Q: What does DFT-r2SCAN give for Cs3RuO5 in Ibam, orthorhombic?
A: The site magnetic moment (max.) is 0.93 μB, the saturation magnetization is 0.06 T and the energy advantage of parallel spin alignment over the best alternative arrangement is -7 meV per magnetic atom.

Task: estimate the DFT-r2SCAN result for UIrSi in Pnma, orthorhombic.
Answer: site magnetic moment (max.) 1.88 μB and absolute DOS spin polarization at E_F 0.0 %

Task: estimate the DFT-r2SCAN result for Mn2Se3 in R-3c, rhombohedral.
Answer: site magnetic moment (max.) 3.98 μB, saturation magnetization 0.88 T, absolute DOS spin polarization at E_F 100 % and energy advantage of parallel spin alignment over the best alternative arrangement 88 meV per magnetic atom

Task: estimate the DFT-r2SCAN result for MnPd3 in P63/mmc, hexagonal.
Answer: site magnetic moment (max.) 4.20 μB, saturation magnetization 0.98 T, absolute DOS spin polarization at E_F 68 % and energy advantage of parallel spin alignment over the best alternative arrangement 11.3 meV per magnetic atom
In the lab, MnPd3 (tetragonal, I4/mmm) shows an ordered moment of 4.1 μB (for Mn, 77 K).

Task: estimate the DFT-r2SCAN result for Eu2MoO4S2 in I-42m, tetragonal.
Answer: site magnetic moment (max.) 6.30 μB, saturation magnetization 0.00 T, absolute DOS spin polarization at E_F 0.0 % and energy advantage of parallel spin alignment over the best alternative arrangement -8 meV per magnetic atom

Q: What does DFT-r2SCAN give for Ba2UVO6 in Fm-3m, cubic?
A: The site magnetic moment (max.) is 1.46 μB and the saturation magnetization is 0.00 T.

Task: estimate the DFT-r2SCAN result for EuLu2O4 in Cmcm.
Answer: site magnetic moment (max.) 6.63 μB, saturation magnetization 0.00 T, absolute DOS spin polarization at E_F 0.0 % and energy advantage of parallel spin alignment over the best alternative arrangement -4 meV per magnetic atom
In the lab, EuLu2O4 (Pnma) shows a saturation moment per atom of 1 μB (powder, in a saturating field, 1.8 K, SQUID magnetization to 5 T).

Q: What does r2SCAN+rVV10 give for MgMn2Te3 in P63/mcm, hexagonal?
A: The site magnetic moment (max.) is 4.40 μB, the saturation magnetization is 0.00 T and the energy advantage of parallel spin alignment over the best alternative arrangement is -115 meV per magnetic atom.

Task: estimate the DFT-r2SCAN result for CrVS3 in P-31c, trigonal (remark: the magnetic order is undecided).
Answer: site magnetic moment (max.) 2.70 μB, saturation magnetization 0.40 T and energy advantage of parallel spin alignment over the best alternative arrangement -11 meV per magnetic atom

Task: estimate the DFT-r2SCAN result for KCo3O6 in C2/m, monoclinic.
Answer: site magnetic moment (max.) 0.90 μB, saturation magnetization 0.00 T and energy advantage of parallel spin alignment over the best alternative arrangement -23 meV per magnetic atom

Task: estimate the DFT-r2SCAN result for Yb2ScSi2 in P4/mbm (remark: the magnetic order is undecided).
Answer: site magnetic moment (max.) 0.23 μB, saturation magnetization 0.00 T, absolute DOS spin polarization at E_F 0.0 % and energy advantage of parallel spin alignment over the best alternative arrangement -2 meV per magnetic atom

Q: What does DFT-r2SCAN give for spinel CuV2S4?
A: The site magnetic moment (max.) is 1.47 μB, the saturation magnetization is 0.29 T, the absolute DOS spin polarization at E_F is 99 % and the energy advantage of parallel spin alignment over the best alternative arrangement is 13 meV per magnetic atom.

Task: estimate the r2SCAN+U result for LiMn2O2F3 in Cmcm, orthorhombic.
Answer: site magnetic moment (max.) 3.33 μB, saturation magnetization 0.00 T and energy advantage of parallel spin alignment over the best alternative arrangement -47 meV per magnetic atom

Q: What does r2SCAN+U give for Li2CoO2(O2) in P-3m1, trigonal?
A: The site magnetic moment (max.) is 0.33 μB, the saturation magnetization is 0.20 T, the absolute DOS spin polarization at E_F is 100 % and the energy advantage of parallel spin alignment over the best alternative arrangement is 97 meV per magnetic atom.

Q: What does r2SCAN+rVV10 give for Rb3FeSe2I2 in I-4m2, tetragonal?
A: The site magnetic moment (max.) is 3.49 μB, the saturation magnetization is 0.00 T and the energy advantage of parallel spin alignment over the best alternative arrangement is -397 meV per magnetic atom.

Task: estimate the r2SCAN+U result for BaFeO3 in Pnnm.
Answer: site magnetic moment (max.) 1.81 μB, saturation magnetization 0.00 T and energy advantage of parallel spin alignment over the best alternative arrangement -39 meV per magnetic atom
Measurements on BaFeO3 (cubic perovskite, Pm-3m) find a saturation moment per atom of 0.7 μB (powder, in a saturating field, magnetisation).

Task: estimate the DFT-r2SCAN result for ZrFe2P2 in I4/mmm.
Answer: site magnetic moment (max.) 0.23 μB, saturation magnetization 0.00 T, absolute DOS spin polarization at E_F 0.0 % and energy advantage of parallel spin alignment over the best alternative arrangement -0.3 meV per magnetic atom

Task: estimate the DFT-r2SCAN result for Cs4CoS4 in P-421c, tetragonal.
Answer: site magnetic moment (max.) 2.74 μB, saturation magnetization 0.00 T and energy advantage of parallel spin alignment over the best alternative arrangement -8 meV per magnetic atom

Task: estimate the r2SCAN+U result for Na2Co5O10 in C2/m, monoclinic.
Answer: site magnetic moment (max.) 1.04 μB, saturation magnetization 0.00 T and energy advantage of parallel spin alignment over the best alternative arrangement -19 meV per magnetic atom

Q: What does DFT-HSE06 give for LiCuMnSe2 in I-4?
A: The site magnetic moment (max.) is 4.36 μB, the saturation magnetization is 0.00 T and the energy advantage of parallel spin alignment over the best alternative arrangement is -56 meV per magnetic atom.

Q: What does r2SCAN+rVV10 give for La3Sn in Pm-3m?
A: The site magnetic moment (max.) is 0.13 μB, the saturation magnetization is 0.06 T, the absolute DOS spin polarization at E_F is 8 % and the energy advantage of parallel spin alignment over the best alternative arrangement is 1 meV per magnetic atom.

Q: What does r2SCAN+rVV10 give for MnPdGa in P63/mmc?
A: The site magnetic moment (max.) is 3.99 μB, the saturation magnetization is 1.07 T, the absolute DOS spin polarization at E_F is 1 % and the energy advantage of parallel spin alignment over the best alternative arrangement is 44 meV per magnetic atom.

Task: estimate the DFT-PBE result for Tl2FeF5 in Cmc21, orthorhombic.
Answer: site magnetic moment (max.) 3.82 μB, saturation magnetization 0.00 T and energy advantage of parallel spin alignment over the best alternative arrangement -53 meV per magnetic atom

Task: estimate the r2SCAN+rVV10 result for Na2WCl6 in P21/c, monoclinic.
Answer: site magnetic moment (max.) 1.18 μB, saturation magnetization 0.00 T and energy advantage of parallel spin alignment over the best alternative arrangement -2 meV per magnetic atom

Q: What does r2SCAN+U give for MnBO3 in C2/c, monoclinic?
A: The site magnetic moment (max.) is 3.41 μB, the saturation magnetization is 1.02 T and the energy advantage of parallel spin alignment over the best alternative arrangement is 8 meV per magnetic atom.

Task: estimate the DFT-r2SCAN result for Co6H in P-31m, trigonal.
Answer: site magnetic moment (max.) 1.79 μB, saturation magnetization 1.84 T, absolute DOS spin polarization at E_F 65 % and energy advantage of parallel spin alignment over the best alternative arrangement 137 meV per magnetic atom

Task: estimate the r2SCAN+rVV10 result for rock-salt MnO in Fm-3m.
Answer: site magnetic moment (max.) 4.16 μB, saturation magnetization 0.00 T and energy advantage of parallel spin alignment over the best alternative arrangement -123 meV per magnetic atom
As measured, it has an ordered moment of 4.58 μB (for Mn).

Q: What does r2SCAN+U give for La2CoCrO6 in P21/c, monoclinic?
A: The site magnetic moment (max.) is 2.39 μB, the saturation magnetization is 0.30 T and the energy advantage of parallel spin alignment over the best alternative arrangement is 24 meV per magnetic atom.

Q: What does r2SCAN+U give for Li2Er2Cr4O15 in P1 (remark: 4f moments left out; the magnetic order is undecided)?
A: The site magnetic moment (max.) is 0.79 μB, the saturation magnetization is 0.07 T and the energy advantage of parallel spin alignment over the best alternative arrangement is 0.0 meV per magnetic atom.

Task: estimate the DFT-r2SCAN result for CaFe3N4 in I-42m.
Answer: site magnetic moment (max.) 2.86 μB, saturation magnetization 0.00 T and absolute DOS spin polarization at E_F 0.0 %

Task: estimate the r2SCAN+U+rVV10 result for SrCrO2 in Cmcm.
Answer: site magnetic moment (max.) 2.82 μB, saturation magnetization 0.00 T and energy advantage of parallel spin alignment over the best alternative arrangement -209 meV per magnetic atom

Q: What does DFT-r2SCAN give for CoBe3 in Fm-3m, cubic?
A: The site magnetic moment (max.) is 0.29 μB, the saturation magnetization is 0.00 T, the absolute DOS spin polarization at E_F is 0.0 % and the energy advantage of parallel spin alignment over the best alternative arrangement is -1 meV per magnetic atom.